First-principles data

Task: estimate the r2SCAN+rVV10 result for cubic AgLi15S8 (space group No. 216).
Answer: mean atomic volume 15.5 Å3/atom

Q: What does PBE give for GaAl2N3 (space group I4/mmm)?
A: The mean atomic volume is 9.0 Å3/atom.

When Al2Pt (Fm-3m) is measured, the volume is 17.20 Å³/atom (diffraction).
Task: estimate the PBEsol result for fluorite-type Al2Pt (space group No. 225).
Answer: mean atomic volume 17.1 Å3/atom

Task: estimate the PBEsol result for hexagonal GaPtSr2Ge2 (space group No. 187).
Answer: mean atomic volume 24.1 Å3/atom

Task: estimate the PET-OMAD-S (machine-learned potential) result for Y2SeS (space group P4/mmm).
Answer: mean atomic volume 21.7 Å3/atom

Q: What does vdW-DF3-opt2 give for monoclinic IrAuS2 (space group No. 13)?
A: The mean atomic volume is 18.9 Å3/atom.

In the lab, YP (Fm-3m) shows a volume of 22.69 Å³/atom (diffraction).
Task: estimate the r2SCAN result for cubic YP (space group No. 225).
Answer: mean atomic volume 22.9 Å3/atom

Q: What does PBE give for cubic In3AlP4 (space group No. 215)?
A: The mean atomic volume is 24.8 Å3/atom.